Computed values

glassy Si<sub>36.36</sub>O<sub>45.45</sub>N<sub>18.18</sub>, nickel at an interstitial site (Ni<sub>i</sub>), averaged over sites
functional: DFT-HSE06
remark: this method missed its lab check in oxides; a learned potential made the glass; HSE06 spreads holes too much in silica
vertical charge transition level above the VBM, charge +2 to +1: 1.93 eV
E<sub>C</sub> − E<sub>t</sub>, vertical transition +2 → +1: 3.53 eV
vertical charge transition level above the VBM, charge 0 to +1: 1.23 eV
E<sub>C</sub> − E<sub>t</sub>, vertical transition 0 → +1: 4.22 eV

ZrSn<sub>2</sub>Se<sub>6</sub> [P-31c], keeping the ZrSn<sub>2</sub>S<sub>6</sub> lattice
functional: HSE06+D3(BJ)
theoretical lowest direct band-gap energy E<sub>dir</sub>: 0.990 eV

CaScMg<sub>2</sub> [P4/mmm]
functional: DFT-r2SCAN
real part of the dielectric constant at a wavelength of 633 nm: -2.5
ε<sub>2</sub> at 633 nm: 12

Y<sub>2</sub>Cu<sub>2</sub>In [Immm]
functional: PET-OMat-S (machine-learned potential)
modulus of rigidity (Hill average): 30.48 GPa
Hill Young's modulus E<sub>H</sub>: 80.14 GPa
Voigt-Reuss-Hill Poisson ratio ν<sub>VRH</sub>: 0.315
polycrystalline longitudinal sound velocity: 4.149 km s⁻¹
aggregate shear-wave velocity V<sub>S</sub>: 2.158 km s⁻¹
Debye temperature Θ<sub>D</sub> from the average sound velocity: 259.4 K

platinum carbide [R-3m]
functional: DFT (LDA)
density of electronic states g(E) within roughly 0.2 eV on either side of the Fermi level: 0.408 states/eV per atom
average Fermi velocity: 6.889 10⁵ m/s

NiPtF<sub>6</sub> [R-3], (10-10) in-plane biaxial strain of -1.5%
functional: DFT-r2SCAN
remark: without LO-TO splitting
maximum zone-center phonon frequency (no LO-TO splitting): 592 cm-1

MnGeF<sub>6</sub> [Fm-3m]
functional: r²SCAN+U
remark: has imaginary modes; without LO-TO splitting
maximum zone-center phonon frequency (no LO-TO splitting): 670 cm-1

Na<sub>3</sub>NpO<sub>4</sub> [Fmmm]
functional: DFT-r2SCAN
hole effective mass along c: 3.7 mₑ
effective hole mass parallel to a: 15 mₑ

ordered In<sub>0.2</sub>Ga<sub>0.8</sub>P<sub>0.6</sub>As<sub>0.4</sub> [R3m]
functional: GFN1-xTB (tight binding)
modulus of rigidity (Hill average): 32.23 GPa
Hill Young's modulus E<sub>H</sub>: 83.16 GPa
single-crystal elastic constant C11: 113.6 GPa
single-crystal elastic constant C12: 44.03 GPa
single-crystal elastic constant C13: 37.83 GPa
single-crystal elastic constant C33: 127.7 GPa

PdF2 [Pa-3]
functional: r²SCAN0
net spin moment: 0.00 μB per atom

Cr<sub>2</sub>ZrO<sub>8</sub> [Pmn2<sub>1</sub>]
functional: DFT-r2SCAN
hull distance: 0.0 meV/atom
cohesive energy per atom: 5.48 eV atom⁻¹
volumetric mass density: 2.81 g/cm³

BeCd3Te3S [Cm]
functional: DFT-r2SCAN
remark: without LO-TO splitting
maximum zone-center phonon frequency (no LO-TO splitting): 498 cm-1

KBiMgF<sub>6</sub> [P-31c]
functional: DFT-r2SCAN
EFG tensor eigenvalue V<sub>zz</sub> for F: 4.37 ×10²¹ V/m²
asymmetry parameter of the electric field gradient at F: 0.63

Y6C3SeS2 [C2/m]
functional: DFT-PBEsol
K<sub>0</sub>: 109 GPa

SrN<sub>2</sub>I<sub>2</sub> [C2/m]
functional: r²SCAN+rVV10
2p orbital population per N atom (occupied states): 3.0
occupied N 2p band center relative to the valence band maximum: -4.75 eV
5p orbital population per I atom (occupied states): 5.7
occupied I 5p band center relative to the valence band maximum: -0.75 eV

SnSi<sub>6</sub>C [Pm]
functional: SOGGA
heat of formation: 0.21 eV atom⁻¹

ZnBeS<sub>2</sub> [Pna2<sub>1</sub>], electrons in the conduction band
functional: HSE06 + SOC
600 K Seebeck coefficient when doped to 1e+18 carriers per cubic centimeter: -677 μV K⁻¹
600 K Seebeck coefficient when doped to 1e+19 carriers per cubic centimeter: -480 μV K⁻¹
600 K Seebeck coefficient when doped to 1e+20 carriers per cubic centimeter: -288 μV K⁻¹
600 K Seebeck coefficient when doped to 1e+21 carriers per cubic centimeter: -122 μV K⁻¹

NdZn11 [I41/amd]
functional: DFT-r2SCAN
atomic volume: 15.5 Å³/atom
experiment: volume 16.07 Å³/atom (diffraction)

CdI<sub>2</sub>/BiI<sub>3</sub> vdW heterojunction
functional: r²SCAN+rVV10
interface binding energy: 8.86 meV/Å²
separation between the two sheets: 3.81 Å
interface dipole barrier: -0.019 eV

Au6ZnBi [P4/mmm]
functional: DFT-r2SCAN
hyperbolic bandwidth: 0.00 eV
mean ε2 over 800–2500 nm (interband only, no Drude term): 53

MgHfPtZn [P4<sub>2</sub>/mmc]
functional: DFT-PBEsol
density of electronic states g(E) within roughly 0.4 eV on either side of the Fermi level: 0.429 states/eV per atom

cubic Ba<sub>3</sub>SnO (100) on a B1 KF (100) substrate
functional: r²SCAN+rVV10 with HSE06 band edges
remark: this method failed a lab check: a barrier's change between two metals on one substrate
n-type barrier height: 2.41 eV
p-type barrier height: 5.99 eV

Au [Fm-3m]
functional: DFT-r2SCAN
remark: metallic, and in good metals electrons carry most of the heat
electron thermal conductivity k<sub>e</sub> at 300 K (WF law): 250 W/(m K)
ratio of bulk modulus to shear modulus: 8.33
compressional wave velocity: 3.10 km s⁻¹
sound velocity v<sub>T</sub> (shear mode): 1.00 km s⁻¹
Debye sound velocity v<sub>D</sub>: 1.13 km s⁻¹
Debye temperature θ<sub>D</sub>: 130 K
minimum lattice contribution to the thermal conductivity: 0.42 W/(m K)
experiment: longitudinal speed of sound 3240 m/s, or 3.24 km/s (293 K, hard drawn), transverse speed of sound 1.19 km/s (polycrystal), mean speed of sound 1.362 km/s (Debye average of CRC Handbook measured speeds), Debye temperature 170 K (fcc)

Ca<sub>3</sub>Y [Pm-3m]
functional: rev-vdW-DF2
lowest optical-branch frequency at the BZ center (negative for an imaginary mode): 114.6 cm-1